crystal  space group  experiment  functional  heat capacity at constant volume (50 K) [J/(mol K)]  heat capacity at constant volume (100 K) [J/(mol K)]  heat capacity at constant volume (200 K) [J/(mol K)]  heat capacity at constant volume (298 K) [J/(mol K)]  heat capacity at constant volume (600 K) [J/(mol K)]  heat capacity at constant volume (1000 K) [J/(mol K)]
ScCuNa2F7  Pnma, No. 62  -  r²SCAN  44  120  204  236  264  271
Zn4Gd8Ba5O21  I4/m, No. 87  -  r²SCAN  186  426  699  813  908  935
BiTlRb2  P21/m, No. 11  -  r²SCAN+rVV10  77.2  93.2  98.0  98.8  99.6  99.6
IrNiAgF6  P-31c, No. 163  -  r²SCAN+U  48.6  98.1  161.1  189.9  214.2  220.5
beta-ZrSi  Cmcm, No. 63  -  r²SCAN  5.6  20.6  37.6  43.6  48.2  49.2
Ba2YOsO6  Fm-3m  -  r²SCAN  49  108  174  205  236  244
AgCaSb  P63mc, No. 186  -  r²SCAN+rVV10  33.3  57.6  69.6  72.3  74.1  74.7
Ho3TaO7  C2221  -  r²SCAN  44  101  177  217  256  267
ScRa2O3F  I4mm, No. 107  -  r²SCAN  43.4  86.8  133.7  152.6  168.0  172.2
AgScF4  P21/c  -  r²SCAN  40.2  75.6  114.0  130.2  144.0  147.6
Y3CuSiS7  P63  -  r²SCAN  60  150  235  266  290  296
Cd2ZrF8·6H2O  C2/c, No. 15  -  r²SCAN+rVV10  78  188  339  423  539  603
B2 RuHf  Pm-3m, No. 221  -  r²SCAN  13.0  32.8  44.6  47.4  49.2  49.6
GaRbSbH  P3m1, No. 156  -  r²SCAN+rVV10  38.4  59.2  72.4  79.2  89.6  95.2
Cs2P2Se6  Immm, No. 71  -  r²SCAN+rVV10  120  173  214  231  244  247
CdMgSeS  R3m, No. 160  -  r²SCAN+rVV10  30.0  58.4  84.4  92.0  97.6  99.2
Cd3Mg2Se5  I-4m2, No. 119  -  r²SCAN+rVV10  94  168  221  236  246  248
NbCoSr2O6  Fm-3m, No. 225  -  r²SCAN+U  30  83  156  193  232  243
alpha-GaPO4  P3121, No. 152  heat capacity = 92.4 J/(mol K) (alpha-quartz type, single crystal, 298 K)  r²SCAN  18.0  40.8  73.8  95.4  127.8  140.4
BaCa4Te5  C2/m  -  r²SCAN+rVV10  116  196  234  242  248  249
ilmenite BiNaO3  R-3, No. 148  -  r²SCAN  19.0  47.0  83.0  101.0  117.5  122.0
Mg3As2  Ia-3  -  r²SCAN  27.0  68.0  104.0  114.5  122.0  124.0
SmNaS2  R-3m, No. 166  -  r²SCAN  25.6  60.8  86.8  93.6  98.0  99.2
Zr2CrBa3O9  C2/m, No. 12  -  r²SCAN+U  56  146  256  308  354  366
sanguite (CuKCl3)  P21/c, No. 14  -  r²SCAN+rVV10  47.0  85.0  110.5  118.0  123.0  124.0
Cd2OSe  Pnma, No. 62  -  r²SCAN  39.6  64.0  84.0  91.6  97.6  98.8
glaserite-type Mo2NaCs3O8  -  heat capacity = 296.2 J/(mol K) for Mo2NaCs3O8 (glaserite type, powder, 298 K, thermal-relaxation calorimetry)  r²SCAN  122  189  251  283  325  340
MgSe  P63/m, No. 176  MgSe (rock salt, Fm-3m): heat capacity = 47.98 J/(mol K) (298 K)  r²SCAN+rVV10  14.8  28.6  41.6  45.8  48.8  49.4
RuLiCs2Cl6  P-3m1, No. 164  -  r²SCAN+rVV10  91  163  218  234  245  248
NaCl-type LiH  -  heat capacity = 27.87 J/(mol K) (298 K)  r²SCAN  0.6  5.8  17.8  26.6  40.8  46.2
HoNaRb2F6  I4/m, No. 87  -  r²SCAN  90  153  207  227  243  247
HfMn3Ba4O12  R-3m, No. 166  -  r²SCAN+U  76  176  320  394  468  486